Computed values

* interface of LaIn0.5Al0.5O3 with NaTaO3, (001) orientation, at the in-plane lattice constant of NaTaO3: a dielectric-dependent hybrid + SOC (remark: this method failed a lab check: barrier for electrons) electron barrier from LaIn0.5Al0.5O3 into NaTaO3 -2.32 eV
* monoclinic Y2PdSn3 [Cm]: DFT-r2SCAN principal component of the electric field gradient at the palladium site 3.32 ×10²¹ V/m², asymmetry parameter η of the Pd EFG tensor 0.01, magnitude of the Pd quadrupole coupling constant 53.0 MHz, highest nuclear quadrupole resonance frequency of palladium 15.9 MHz
* trigonal uranium sesquinitride (U2N3) [P-3m1]: DFT-r2SCAN site-projected magnetic moment of U 1.25 μB
* tetragonal YRh4NiGa2 [P4/mmm], neutral vacant Ga site (Va_Ga) (8-fold site), 32-atom simulation cell, with respect to the elemental phases: DFT-r2SCAN energy of formation 3.47 eV
* tetragonal barium molybdate, (001) slab, slab thickness = 12.6 Å: DFT-PBEsol surface energy 0.38 J/m2
* trigonal HgNp(SO4)2 [P-3m1]: DFT-HSE06 computed minimum direct band gap 1.62 eV
* hexagonal YPdIn [P-62m]: DFT-r2SCAN (remark: metallic, and in good metals electrons carry most of the heat) Wiedemann–Franz electronic thermal conductivity at 300 K 14 W/m·K, K/G 3.42, P-wave velocity VP 4.08 km s⁻¹, S-wave velocity VS 1.87 km s⁻¹, average sound velocity 2.11 km s⁻¹, Debye temperature 225 K, minimum lattice thermal conductivity 0.56 W/m·K
* triclinic HfTi3O8 [P-1], vacant O site (Va_O), 2i Wyckoff site with reduced coordinates (0.42, 0.63, 0.65): DFT-HSE06 (remark: further charges may be stable) transition level ε(+2/+1) measured from the VBM 3.33 eV, transition level ε(+2/+1) measured down from the CBM 0.73 eV
* hexagonal MgTe(11-20)/cubic MgSe(100) heterointerface: r2SCAN+rVV10 with HSE06 band edges hole barrier from MgTe into MgSe 0.119 eV, electron barrier from MgSe into MgTe 0.695 eV
* orthorhombic La3PtSe2 [Immm]: r2SCAN+rVV10 ρ × λ (worst axis) 29.5 ×10⁻¹⁶ Ω m²
* orthorhombic perovskite CaVO3: r2SCAN+U (remark: without LO-TO splitting) highest optical phonon frequency at Γ 775 cm⁻¹
* zircon-type holmium orthovanadate, (110) slab, slab thickness = 5.0 Å: DFT-HSE06 computed band gap Eg 4.71 eV; vs experiment: bulk HoVO4 (I41/amd): band gap = 3.79 eV (optical absorption)
* monoclinic Sr2MgF6 [P21/c]: DFT-r2SCAN elastic constant C46 2.8 GPa
* tetragonal ZrTa2Al4 [I4/mmm], neutral Zr-on-Al antisite defect (Zr_Al), 28-atom simulation cell, with respect to the elemental phases: DFT-HSE06 (remark: doubtful: it includes the strain energy of another functional's geometry) energy of formation 1.97 eV
* triclinic diiron nitride (Fe2N) [P-1]: DFT-r2SCAN (remark: metallic, and in good metals electrons carry most of the heat) K/G 2.18, P-wave velocity VP 6.34 km s⁻¹, S-wave velocity VS 3.38 km s⁻¹, average sound velocity 3.78 km s⁻¹, Debye temperature 518 K, minimum lattice thermal conductivity 1.5 W/m·K
* Pnma CoB(110) on Pnma SrZrO3(010): r2SCAN+rVV10 shortest film–substrate distance 1.42 angstrom, interfacial dipole 2.06 eV